Computed values

LaScO2S [P4mm], electrons by r²SCAN + SOC → S (600 K, doping 1e+18 cm⁻³) -664 uV/K, S (600 K, doping 1e+19 cm⁻³) -466 uV/K, S (600 K, doping 1e+20 cm⁻³) -276 uV/K, S (600 K, doping 1e+21 cm⁻³) -136 uV/K
Cs2VAs2 [Ibam] by r²SCAN+rVV10 shifted to the HSE06 gap → theoretical energy difference ΔE (absorption onset minus band gap) 0.00 eV, lowest photon energy with direct absorption coefficient α<sub>dir</sub> ≥ 10 μm⁻¹ 0.76 eV, limiting efficiency of a 0.5-micrometre-thick solar cell based on the direct absorption spectrum 23.1 %
β-Ga<sub>2</sub>O<sub>3</sub>(100) contacted by Rh<sub>2</sub>P by r2SCAN meta-GGA → interface energy per unit area 2.02 J m⁻²
Sr<sub>6</sub>Sb<sub>2</sub>AsP [P2<sub>1</sub>/c] by r²SCAN+rVV10 → nearest-neighbour bond length d(Sr–P) 2.97 Å, nearest-neighbour bond length d(Sr–As) 3.02 Å, nearest-neighbour bond length d(Sr–Sb) 3.31 Å
BeCu<sub>2</sub>SiS<sub>4</sub> [I-42m], Cr atom occupying a Cu lattice site (Cr<sub>Cu</sub>), in the growth limit that most favours this defect by r²SCAN with HSE06 band edges (remark: further charges may be stable) → defect formation energy at mid-gap 1.57 eV
Ba2Sr(BO3)2 [C2/m] by r2SCAN meta-GGA → highest infrared-active longitudinal optical mode frequency 1328 cm^-1
Ag<sub>2</sub>BaO<sub>2</sub> [I4<sub>1</sub>/amd], Ba antisite on the Ag site (Ba<sub>Ag</sub>) by HSE06 hybrid DFT (remark: further charges may be stable) → (+1/-1) charge transition level above the VBM 2.78 eV, (+1/-1) charge transition level below the CBM 0.28 eV
CdMgSe<sub>2</sub> [Cm] by r²SCAN and r²SCAN+rVV10 → highest infrared-active longitudinal optical mode frequency 320 cm^-1
MnScZr2S6 [R3] by HSE06 hybrid DFT → theoretical E<sub>g</sub> (one spin channel) 2.21 eV
Al<sub>2</sub>ScN<sub>3</sub> [I-4m2], uniaxial strain ε = -1.5% along [100] by DFT (PBEsol) → V/N 11.6 A^3/atom
SnPbTeO<sub>6</sub> [P-31c] by r2SCAN meta-GGA → m<sub>e</sub>* in the ab plane 0.42 m₀, conduction-band effective mass along c 0.57 m₀
Nb<sub>2</sub>LiKS<sub>6</sub> [R3] by SevenNet-0 (machine-learned potential) → compression modulus 20 GPa
Zn<sub>3</sub>MgSe<sub>4</sub> [P-43m], hole transport by HSE06 + SOC → peak thermoelectric power factor per relaxation time at 300 K 7.4 ×10¹⁰ W/(m K² s), peak thermoelectric power factor per relaxation time at 600 K 25 ×10¹⁰ W/(m K² s), peak thermoelectric power factor per relaxation time at 900 K 53 ×10¹⁰ W/(m K² s)
molybdenum diphosphide [C2/m], +3% (001) biaxial strain, out-of-plane dimension fixed by PET-OMat-S (machine-learned potential) → lowest optical-branch frequency at the BZ center (negative for an imaginary mode) 162.6 cm^-1
Cu<sub>3</sub>Er<sub>2</sub>CsS<sub>5</sub> [Cmcm] by r²SCAN shifted to the HSE06 gap → long-wavelength limit of the optical refractive index n<sub>∞</sub> 2.56, optical dielectric constant 6.57, n(589 nm) 2.78, long-wavelength birefringence 0.068, Δn at 589 nm 0.105, lowest photon energy with direct absorption coefficient α<sub>dir</sub> ≥ 1 μm⁻¹ 2.82 eV
cubic HfO<sub>2</sub>(111) with a δ-NbN(100) overlayer by r²SCAN+rVV10 with HSE06 band edges (remark: this method failed a lab check: a barrier's change between two metals on one substrate) → Schottky barrier height for electrons 0.768 eV, Schottky barrier height for holes 4.66 eV
Ni<sub>2</sub>Mg<sub>2</sub>La [C2/m] by r2SCAN meta-GGA → average La Bader charge 1.26 e, average Mg Bader charge 1.09 e, average Ni Bader charge -1.72 e
NpSrLi<sub>2</sub>F<sub>8</sub> [C2] by r²SCAN+U → fully spin-polarised energy range at the top of the valence band 2.07 eV, fully spin-polarised energy range at the bottom of the conduction band 0.88 eV
Rh<sub>4</sub>MoW [C2/m] by r2SCAN meta-GGA → wavelength of the dip in reflectivity 540 nm, R at the reflectance dip 63 %
NiGa2S4 [P-3m1], at 300 K by r²SCAN+rVV10 → median v<sub>g</sub> (heat carriers, lowest-κ direction) 2.3 km/s, median lifetime of heat-carrying phonons along the direction of lowest thermal conductivity 180 ps
Al<sub>2</sub>CoY [Cmcm] by isotropic Eliashberg theory in r²SCAN → isotropic Migdal–Eliashberg critical temperature 0.7 K
kyawthuite (bismuth antimonate), Bi self-interstitial (Bi<sub>i</sub>) by r²SCAN with HSE06 band edges (remark: further charges may be stable) → zero-phonon energy for hole capture at a centre of charge +2 3.21 eV, lattice reorganization energy λ (h⁺ capture, initial q = +2) 0.77 eV, average phonon energy for hole capture in charge state +2 38 meV, HR factor S, lower limit (h⁺ capture, charge state +2) 20.1, classical NMP hole-capture barrier (initial charge state +2) 1.93 eV, emission peak energy for radiative hole capture in charge state +2 2.44 eV
calcium metagermanate perovskite [Pnma], negative charge carriers (e⁻) by HSE06 + SOC → S (900 K, doping 1e+18 cm⁻³) -534 uV/K, S (900 K, doping 1e+19 cm⁻³) -337 uV/K, S (900 K, doping 1e+20 cm⁻³) -155 uV/K
MoGdO<sub>4</sub>Cl [C2/m] by r2SCAN meta-GGA → T<sub>CW</sub> -0.43 K
BaCaW2O8 [I-4m2] by DFT (PBEsol) → lowest optical-branch frequency at the BZ center (negative for an imaginary mode) -30.92 cm^-1, direction-averaged optical dielectric constant 3.195, n<sub>avg</sub> (long-wavelength limit, mean over directions) 1.788, optical birefringence (extraordinary minus ordinary) 0.100
InAlAs<sub>2</sub>(001) contacted by Ir<sub>2</sub>Si by r²SCAN with HSE06 band edges (remark: this method failed its lab check) → Schottky barrier height for electrons 0.54 eV, Schottky barrier height for holes 0.82 eV
TmCuSi [P63/mmc] by r2SCAN meta-GGA → linear strain along a (%) per 1% increase in volume 0.19, % change in c per 1% change in cell volume 0.62
CdSb-type zinc monoarsenide, temperature: 300 by r2SCAN meta-GGA → r2SCAN Boltzmann-transport lattice thermal conductivity κ<sub>l</sub> along the best-conducting direction at 300 K 3.63 W m⁻¹ K⁻¹, isotopically pure average lattice thermal conductivity at 300 K (r2SCAN, BTE) 3.39 W m⁻¹ K⁻¹, τ<sub>4ph</sub>⁻¹/τ<sub>tot</sub>⁻¹ for heat-carrying modes (r2SCAN-BTE, T = 300 K) 8.5 %, Λ<sub>50</sub> at 300 K (phonon BTE, r2SCAN) 93.2 nm, lattice thermal conductivity κ<sub>a</sub> at 300 K from r2SCAN BTE calculations 2.90 W m⁻¹ K⁻¹, b-axis lattice thermal conductivity at 300 K from the Boltzmann transport equation with r2SCAN 3.63 W m⁻¹ K⁻¹; vs observed: thermal conductivity = 2 W/(m K) (295 K, total conductivity measured at 2-400 K)
Sr2Au3Ga2 [Cmcm] by r2SCAN meta-GGA → interband part of Im ε(ω) at a photon energy of 0.5 eV 81, interband part of Im ε(ω) at a photon energy of 0.75 eV 44, interband part of Im ε(ω) at a photon energy of 1 eV 34, interband part of Im ε(ω) at a photon energy of 1.25 eV 26, interband part of Im ε(ω) at a photon energy of 1.5 eV 18, interband part of Im ε(ω) at a photon energy of 2 eV 12
MgHf4InC2 [P-6m2] by DFT-LDA (remark: doubtful: it includes the strain energy of another functional's geometry) → ΔH<sub>f</sub> -0.63 eV/atom
Ba<sub>2</sub>TeI [R-3m] by r²SCAN+rVV10 → V/N 42.3 A^3/atom
Au8Ga3 [Cmmm] by r2SCAN meta-GGA → ρλ along the worst axis 12.5 ×10⁻¹⁶ Ω m²